We ran PBEsol+DMFT on Ta₂RuAl₃ (No. 194) and found that its electronic heat capacity coefficient γ is 11.094 mJ/(mol K²).
When FeIr2Co (Pmmn) is calculated with PBEsol+DMFT, the electronic heat capacity coefficient γ is 34.404 mJ/(mol K²).
Experiment gives ErPt2 (Fd-3m) a formation enthalpy of -323.3 kJ/mol (powder, direct synthesis calorimetry). When ErPt₂ (No. 227) is calculated with DFT-r2SCAN (remark: 4f levels left out), the energy above hull is 58 meV/atom, the states at Fermi level is 0.53 per eV per atom, the unenhanced Sommerfeld coefficient is 3.72 mJ/(mol K²), the density is 16.87 g/cm³ and the formation energy with spin-orbit coupling is -1.181 eV/atom.
We ran DFT-r2SCAN on YScGa₄ (No. 71) and found that its energy above hull is 40 meV/atom, its cohesive energy is 3.91 eV/atom, its states at Fermi level is 0.40 per eV per atom, its unenhanced Sommerfeld coefficient is 5.58 mJ/(mol K²) and its density is 5.80 g/cm³.
When Yb₅CuSn₃ (No. 193) is calculated with DFT-r2SCAN, the energy above hull is 43 meV/atom, the cohesive energy is 3.28 eV/atom, the states at Fermi level is 2.16 per eV per atom, the unenhanced Sommerfeld coefficient is 45.90 mJ/(mol K²), the density is 8.88 g/cm³ and the formation energy with spin-orbit coupling is -0.660 eV/atom.
We ran DFT-r2SCAN on YPdPt2 (P4/mmm) and found that its energy above hull is 0.0 meV/atom, its cohesive energy is 5.91 eV/atom, its states at Fermi level is 0.61 per eV per atom, its unenhanced Sommerfeld coefficient is 5.72 mJ/(mol K²), its density is 14.14 g/cm³ and its formation energy with spin-orbit coupling is -0.977 eV/atom.
When RhPd4In5 (P4/mmm) is calculated with DFT-r2SCAN, the energy above hull is 13 meV/atom, the cohesive energy is 3.93 eV/atom, the states at Fermi level is 0.39 per eV per atom, the unenhanced Sommerfeld coefficient is 9.1 mJ/(mol K²) and the density is 10.63 g/cm³.
When Ca3Ag3Sb2As (P-62m) is calculated with DFT-r2SCAN, the energy above hull is 23 meV/atom, the cohesive energy is 3.35 eV/atom, the states at Fermi level is 0.004 per eV per atom, the unenhanced Sommerfeld coefficient is 0.081 mJ/(mol K²), the density is 5.91 g/cm³ and the formation energy with spin-orbit coupling is -0.818 eV/atom.
We ran DFT-r2SCAN on BaRhGe₃ (No. 107) and found that its vibrational entropy (50 K) is 21.5 J/(mol K), its vibrational entropy (100 K) is 70.5 J/(mol K), its vibrational entropy (200 K) is 143.0 J/(mol K), its vibrational entropy (298 K) is 190.0 J/(mol K), its vibrational entropy (600 K) is 275.5 J/(mol K) and its vibrational entropy (1000 K) is 339.0 J/(mol K).
We ran r2SCAN+rVV10 on Ag₃SbBr₈ (No. 166) and found that its energy above hull is 33 meV/atom, its cohesive energy is 2.44 eV/atom, its states at Fermi level is 0.84 per eV per atom, its unenhanced Sommerfeld coefficient is 23.8 mJ/(mol K²), its density is 5.36 g/cm³ and its formation energy with spin-orbit coupling is -0.421 eV/atom.
We ran DFT-PBEsol on Zr₂TiNi (No. 123) and found that its lowest optical phonon at the zone centre (negative if imaginary) is 113.3 cm⁻¹, its mean linear thermal expansion coefficient at 300 K is 11.22 10⁻⁶/K, its mean Grüneisen parameter at 300 K is 1.795, its heat capacity at constant pressure at 300 K is 100.24 J/(mol K) and its entropy at 298.15 K is 151.64 J/(mol K).
When Cs₂Y₂PaSe₆ (No. 12) is calculated with r2SCAN+rVV10, the vibrational entropy (50 K) is 80 J/(mol K), the vibrational entropy (100 K) is 199 J/(mol K), the vibrational entropy (200 K) is 365 J/(mol K), the vibrational entropy (298 K) is 470 J/(mol K), the vibrational entropy (600 K) is 658 J/(mol K) and the vibrational entropy (1000 K) is 798 J/(mol K).
We ran DFT-r2SCAN on Ti₄Mn₃Fe (No. 123) and found that its energy above hull is 5 meV/atom, its cohesive energy is 4.28 eV/atom, its states at Fermi level is 0.74 per eV per atom, its unenhanced Sommerfeld coefficient is 14.08 mJ/(mol K²) and its density is 6.32 g/cm³.
We ran DFT-r2SCAN on MoMnFe (No. 166) and found that its energy above hull is 149 meV/atom, its cohesive energy is 4.36 eV/atom, its states at Fermi level is 0.84 per eV per atom, its unenhanced Sommerfeld coefficient is 5.97 mJ/(mol K²) and its density is 8.89 g/cm³.
When TiTa₂Pd (No. 99) is calculated with DFT-r2SCAN, the energy above hull is 67 meV/atom, the cohesive energy is 6.39 eV/atom, the states at Fermi level is 0.77 per eV per atom, the unenhanced Sommerfeld coefficient is 7.24 mJ/(mol K²), the density is 12.73 g/cm³ and the formation energy with spin-orbit coupling is -0.216 eV/atom.
When SrGa₂ (No. 191) (temperature: melting, phases: both) is calculated with ab initio molecular dynamics (r2SCAN, at a learned potential's melting point), the heat of fusion by ab initio dynamics is 80.7 kJ/mol, the change of volume on melting is 8.2 %, the density of the melt at the calculated melting point, by ab initio dynamics is 4.19 g/cm³, the mean diffusion coefficient of the melt's atoms at the calculated melting point, by ab initio dynamics is 3.7 10⁻⁵ cm²/s, the density of states at the Fermi level of the melt at the calculated melting point, by ab initio dynamics is 0.52 per eV and atom and the volume of the crystal at the calculated melting point, by ab initio dynamics is 27.71 Å³ per atom.
We ran DFT-r2SCAN on V₂Mn₃Ga (No. 65) and found that its energy above hull is 3 meV/atom, its cohesive energy is 3.93 eV/atom, its states at Fermi level is 0.40 per eV per atom, its unenhanced Sommerfeld coefficient is 5.58 mJ/(mol K²) and its density is 6.80 g/cm³.
When La₆YIn₅ (No. 65) is calculated with DFT-r2SCAN, the energy above hull is 71 meV/atom, the cohesive energy is 3.83 eV/atom, the states at Fermi level is 0.72 per eV per atom, the unenhanced Sommerfeld coefficient is 20.4 mJ/(mol K²) and the density is 6.54 g/cm³.
We ran DFT-r2SCAN on Ta₄Nb₃Fe (No. 123) and found that its energy above hull is 41 meV/atom, its cohesive energy is 6.96 eV/atom, its states at Fermi level is 1.05 per eV per atom, its unenhanced Sommerfeld coefficient is 19.76 mJ/(mol K²), its density is 12.81 g/cm³ and its formation energy with spin-orbit coupling is 0.006 eV/atom.
When LaNiGa₃ (No. 107) is calculated with PBEsol+DMFT, the electronic heat capacity coefficient γ is 5.675 mJ/(mol K²).
When CuBS2 (I-42d) is calculated with DFT-PBEsol, the mean linear thermal expansion coefficient at 300 K is 7.057 10⁻⁶/K, the mean Grüneisen parameter at 300 K is 1.151, the heat capacity at constant pressure at 300 K is 78.28 J/(mol K) and the entropy at 298.15 K is 81.12 J/(mol K).
Experiment gives Pu (P21/m) a cohesive energy of 342 kJ/mol, or 3.54 eV per atom (atomisation enthalpy), a Sommerfeld coefficient of 15.9 mJ/(mol K²) and a density of 19.84 g/cm³ (293 K). When Pu (No. 194) is calculated with DFT-r2SCAN, the energy above hull is 55 meV/atom, the cohesive energy is 3.21 eV/atom, the states at Fermi level is 2.16 per eV per atom, the unenhanced Sommerfeld coefficient is 5.10 mJ/(mol K²), the density is 15.97 g/cm³ and the formation energy with spin-orbit coupling is 0.047 eV/atom.
When BaCa₂LaRh (No. 123) is calculated with DFT-r2SCAN, the energy above hull is 31 meV/atom, the cohesive energy is 3.41 eV/atom, the states at Fermi level is 0.85 per eV per atom, the unenhanced Sommerfeld coefficient is 10.00 mJ/(mol K²) and the density is 4.02 g/cm³.
We ran r2SCAN+rVV10 on Y8Sb3Te4 (C2/m) and found that its energy above hull is 71 meV/atom, its cohesive energy is 4.91 eV/atom, its states at Fermi level is 0.45 per eV per atom, its unenhanced Sommerfeld coefficient is 16.1 mJ/(mol K²), its density is 5.82 g/cm³ and its formation energy with spin-orbit coupling is -1.363 eV/atom.